Simulation summary

1. V8Pt (No. 139): r²SCAN mean atoms-in-molecules (AIM) basin volume for V 12.4 Å^3, mean atoms-in-molecules (AIM) basin volume for Pt 21.1 Å^3
2. InGaZnO4 (P2/m), vacancy of Ga next to interstitial H, an ordered alloy: HSE (remark: the host may rearrange around v_Ga–H_i(+1); the host may rearrange around v_Ga–H_i(0)) metastable (+1/0) CTL above the VBM 1.41 eV, metastable (+1/0) CTL below the CBM 1.58 eV
3. KZn7Pd7VF48 (No. 1): r2SCAN0 E_form -2.08 eV per atom
4. RbScS2 (R-3m): r²SCAN vibrational Helmholtz free energy at 50 K 34 meV/atom, vibrational Helmholtz free energy at 100 K 30 meV/atom, vibrational Helmholtz free energy at 200 K 13 meV/atom, vibrational Helmholtz free energy at 298 K -16 meV/atom, vibrational Helmholtz free energy at 600 K -145 meV/atom, vibrational Helmholtz free energy at 1000 K -375 meV/atom
5. ordered Mg0.75Zn0.25O (No. 156), uniaxial strain ∥ [0001]: +2%: GGA-PBEsol ΔE vs. the undeformed cell 2.182 meV/atom, longitudinal stress in uniaxial tension (+) or compression (−) 3.280 GPa
6. Sn2SiGe5 (Cm): HSE mixing enthalpy with respect to Cm SnSi3 and Cm SnGe3 -0.904 meV/atom
7. La3MnPt8 (R3m): r²SCAN first-neighbor distance r(Pt–Pt) 2.70 Å, minimum manganese–platinum bond distance d_min 2.85 Å, minimum lanthanum–platinum bond distance d_min 3.07 Å
8. NbPt5Al (P4/mmm): r²SCAN 4d-projected local density of states at the Fermi level per eV per niobium atom 0.84, 5d-projected local density of states at the Fermi level per eV per platinum atom 0.085, 3p-projected local density of states at the Fermi level per eV per aluminum atom 0.083
9. MgLuCuP2 (P3m1): r²SCAN calculated direct gap Eg,dir 1.539 eV
10. LuAgS2 (No. 5): mBJ orientationally averaged effective hole mass (harmonic average) 0.754 m₀
11. Nd3UO6Cl3 (No. 176), calculated at 600 K: r²SCAN lattice thermal conductivity κL 1.0 W/m-K, isotopically pure lattice thermal conductivity 1.1 W/m-K, lattice thermal conductivity at a crystallite size of 100 nm 0.98 W/m-K, lattice contribution to the thermal diffusivity 0.43 mm²/s, heat capacity at constant volume (Cv) 2.42 MJ/(m³ K), heat-capacity-weighted mean anharmonic linewidth relative to frequency (%) 7.5
12. Li6B4O9 (No. 14): r²SCAN B/G ratio 2.19, compressional wave velocity 6.63 km s⁻¹, transverse speed of sound 3.53 km s⁻¹, average elastic wave velocity vm 3.95 km s⁻¹, ΘD 560 K, minimum lattice thermal conductivity 1.7 W/m-K
13. Cd3BeTe4 (No. 215), valence-band holes: r2SCAN + SOC S (300 K, doping 1e+18 cm⁻³) 515 μV/K, S (300 K, doping 1e+19 cm⁻³) 319 μV/K, S (300 K, doping 1e+20 cm⁻³) 138 μV/K, S (300 K, doping 1e+21 cm⁻³) 38 μV/K
14. CoIn2 (No. 70), uniaxial strain ∥ [001]: -1.5%: MACE-MPA-0 (machine-learned potential) volume 18.3 A^3/atom [experimental value: unstrained CoIn2 (Fddd): volume 18.46 Å³/atom (diffraction)]
15. zinc oxide (0001) contacted by TiFe2: r²SCAN γ_int -2.29 J m⁻²
16. NaInBr4 (No. 19): r2SCAN+rVV10 mean atoms-in-molecules (AIM) basin volume for Na 10.4 Å^3, mean atoms-in-molecules (AIM) basin volume for In 18.1 Å^3, mean atoms-in-molecules (AIM) basin volume for Br 39.4 Å^3